Computed values

| compound | space group | system | functional | result | experiment |
|---|---|---|---|---|---|
| Re7Sr4O28Br | P-4 | NM calculation | r2SCAN | ρ_calc 4.18 g/cm3; cohesive energy (E_coh) 5.70 eV atom⁻¹ | - |
| cubic TiCaO3 | Pm-3m | - | SevenNet-0 (machine-learned potential) | volume per atom 11.8 Å³/atom | TiCaO3 (Pnma): volume = 11.18 Å³/atom (298 K, diffraction) |
| delta-AuSn | P63/mmc | at 6 GPa | r2SCAN | volume per atom 21.7 Å³/atom | AuSn (P63/mmc) at ambient pressure: volume = 22.35 Å³/atom (diffraction) |
| yttrium boride YB4 | P4/mbm | NM calculation | r2SCAN | elastic shear modulus 149 GPa; E-modulus 352 GPa | YB4 (P4/mbm): Young's modulus = 350 GPa |